Heusler Rh2CuSn (Fm-3m)
functional: r2SCAN meta-GGA
volume: 15 Å³ per atom
experiment: volume 14.51 Å³/atom (diffraction)

In2 Te5 (Cmc2_1, No. 36), two-dimensional structure, 1 layer
functional: PBE+D3(BJ)
cleavage energy: 0.4 J/m²

B2 Mn2 Y1 (I4/mmm, No. 139)
functional: r2SCAN meta-GGA
largest atomic moment: 2.95 μB
magnetisation: 0.00 T
size of the spin polarisation at Fermi level: 0.0 %
lead of parallel spins over the best other order: -67.2 meV per magnetic atom

chalcopyrite-type ZnSiP2
functional: r²SCAN+rVV10
density: 3.44 g/cm³
cohesive energy: 3.79 eV/atom
experiment: density 3.39 g/cm³ (X-ray)

F6 Mg1 Pb2 (R3, No. 146)
functional: r²SCAN+rVV10
volume: 15 Å³ per atom

CHAsO (Pmn21)
functional: r2SCAN meta-GGA
volume: 11 Å³ per atom

Mo2 Na1 O4 (P2/m, No. 10)
functional: r²SCAN+U
computed band gap: 1.1 eV

Ge4 Ir1 Pt3 Th2 (P4mm, No. 99)
functional: r2SCAN meta-GGA
volume: 19 Å³ per atom